Computed values

Task: estimate the DD-RSH-CAM result for a missing O atom (v_O) in MgO3Zn2 (No. 44) (Wyck. 4d, x/a = 0, y/b = 0.17, z/c = 0.75) (remark: further charges may be stable).
Answer: transition level above valence band (+2/+1) 2.94 eV, transition level below conduction band (+2/+1) 1.97 eV, transition level above valence band (+1/0) 3.19 eV and transition level below conduction band (+1/0) 1.72 eV

Q: What does HSE06 give for barium calcium tungstate (No. 12) (uniaxial strain ε = -1% along [001])?
A: The theoretical band gap is 4.36 eV.
As measured, unstrained Ba2CaWO6 (I4/m) has a band gap of 3.6 eV (powder, diffuse reflectance).

Q: What does r²SCAN give for Ag4Mg (No. 71)?
A: The states at the Fermi level is 0.27 per eV per atom.

Task: estimate the Boltzmann equation in r2SCAN result for Cd3Cu9S13Sb3Sn (No. 161).
Answer: share of the lattice thermal conductivity that is tunnelling between modes in r2SCAN at 300 K 32 %, ratio of the best direction's lattice thermal conductivity to the worst's at 300 K by the Boltzmann equation in r2SCAN 1.16, lattice thermal conductivity in its worst direction at 300 K by the Boltzmann equation in r2SCAN 0.72 W/(m K), mean width of the phonons, as a share of their frequency, in r2SCAN at 300 K 4.9 % and mean lattice thermal conductivity at 300 K by the Boltzmann equation in r2SCAN 0.76 W/(m K)

Task: estimate the r²SCAN result for AlAu4BaIn2 (No. 166).
Answer: electrons per atom (filled shells, In 5p) 2.3, band centre from the Fermi level (filled shells, In 5p) -3.23 eV, electrons per atom (filled shells, Al 3p) 2.3 and band centre from the Fermi level (filled shells, Al 3p) -4.56 eV

Task: estimate the r²SCAN result for Zr3Ti3Au2 (Pmm2).
Answer: sizes of spin moments (with spin-orbit coupling, Ti) 0.47 μB

Task: estimate the r2SCAN+rVV10 result for Ba6Br3PSe2 (No. 12).
Answer: width of hyperbolic range 0.00 eV and mean interband ε2 from 800 to 2500 nm 0.33

Q: What does r2SCAN+rVV10 give for Bi2GaLa (No. 191)?
A: The wavelength (dip in reflectance) is 490 nm and the reflectance (dip in reflectance) is 47 %.